compound & symmetry & theory & remark & formation energy [eV atom⁻¹] & measured \\
\hline
rutile (TiO₂) & - & DFT-LDA & - & -3.39 & formation enthalpy -943.9 kJ/mol, or -3.261 eV/atom (298 K, CODATA review of thermochemical data) \\
MgZn₃Ge₂Si₂O₁₂ & No. 1 & vdW-DF-C09 & doubtful: it includes the strain energy of another functional's geometry & -2.24 & - \\
RuNiAgAl2 & I4mm & HSE06 hybrid DFT & doubtful: it includes the strain energy of another functional's geometry & -0.53 & - \\
Rb₂TlVCl₆ & No. 11 & r²SCAN+U+rVV10 & - & -1.75 & - \\